Simulation summary

* B₂PSb (R3m), +3% axial strain in the [0001] direction: DFT-PBEsol (remark: doubtful: the gap is so narrow that the bands may be crossed or inverted) theoretical direct gap Eg,dir 1.544 eV
* Zn₂SeTe (P4̄m2), -3.6% equibiaxial strain in (001), other strain components zero: DFT-PBEsol theoretical direct gap Eg,dir 1.021 eV; vs expt.: unstrained ZnSe0.5Te0.5 (alloy, F-43m): band gap 2.3 eV
* antifluorite Li₂Te, at p = 1.5 GPa: DFT-PBEsol theoretical direct gap Eg,dir 3.327 eV
* zinc-blende BeS (F-43m): DFT-HSE06 theoretical direct gap Eg,dir 6.901 eV
* β-cristobalite SiO2 (I-42d), +1% uniaxial strain along [001]: PBE0@PBE theoretical direct gap Eg,dir 8.372 eV; vs expt.: unstrained SiO2 (P42/mnm): optical gap 8.75 eV (single crystal, 290 K, optical absorption threshold)
* Hf₂ZrGe₃N₈ (P1): HSE06@PBE theoretical direct gap Eg,dir 3.511 eV
* In3GaSe3S, sheet, -0.75% biaxial strain in its plane: DFT-HSE06 theoretical direct gap Eg,dir 2.515 eV
* BaMgC₂O₆ (R3̄m), (112̄0) surface plane, 10.1 Å slab: r2SCAN+D4 theoretical direct gap Eg,dir 4.495 eV
* zinc-blende SiGe, at p = 1 GPa: PBE0 theoretical direct gap Eg,dir 3.214 eV
* cubic diamond (C), (001) plane strained biaxially by -0.8%: PBE0@PBE theoretical direct gap Eg,dir 7.582 eV; vs expt.: unstrained C (diamond, Fd-3m): smallest direct gap 7.12 eV (natural diamond, onset of direct absorption, optical absorption)
* InAlN2 (R3m): revPBE+D3(BJ) theoretical direct gap Eg,dir 0.881 eV; vs expt.: Al0.5In0.5N (alloy, wurtzite, P63mc): optical gap 2.56 eV (film, sputtered on sapphire, degenerate n-type 10^20-10^21 cm-3, Burstein-Moss shifted)
* PbSi₅C₆ (Cm): HSE06@PBE theoretical direct gap Eg,dir 1.876 eV
* GaAlNAs (P3m1), (112̄0) surface plane, 3.6 Å slab: DFT-PBE theoretical direct gap Eg,dir 2.285 eV
* ZnTiO3 (R-3), on the lattice of CdTiO3: PBE0 theoretical direct gap Eg,dir 5.470 eV; vs expt.: unstrained ZnTiO3 (R-3): band gap 3.06 eV
* LuBO3 (R-3c), on the lattice of ScBO3: DFT-PBE theoretical direct gap Eg,dir 5.628 eV
* zinc-blende SiC, (110) surface plane, 6.2-Å-thick slab passivated with hydrogen: WC theoretical direct gap Eg,dir 2.409 eV; vs expt.: bulk SiC (cubic, F-43m): smallest direct gap 6.0 eV (300 K)
* Al₂PAs (P3m1), (0001) plane strained biaxially by +3.6%: GW (G0W0 from PBE) theoretical direct gap Eg,dir 2.042 eV
* wurtzite ZnS (P63mc), +3% biaxial strain in the (0001) plane: DFT-PBEsol theoretical direct gap Eg,dir 1.949 eV; vs expt.: unstrained ZnS (2H, P63mc): band gap 3.91 eV (2 K, gap at Gamma)
* AgGaSeTe (P3m1), (112̄0) surface plane, 5.8 Å slab: DFT-PBEsol (remark: doubtful: the cells may differ in a second way, such as a distortion that only some of them made, so their differences needn't come from the stated change) theoretical direct gap Eg,dir 1.258 eV
* GaAl₂B₃N₆ (P3m1), +4.5% shear, axes [112̄0] and [11̄00]: HSE03 theoretical direct gap Eg,dir 4.723 eV
* B2NP (P-4m2): optB88-vdW theoretical direct gap Eg,dir 0.744 eV
* tetragonal ZrO₂, +1.6% axial strain in the [100] direction: DFT-PBEsol theoretical direct gap Eg,dir 4.029 eV; vs expt.: ZrO2 (tetragonal, P42/nmc): smallest direct gap 5.87 eV (film, nanostructure, 5 nm layers in Al2O3 nanolaminate, Al2O3 absorption subtracted, optical transmission and reflection)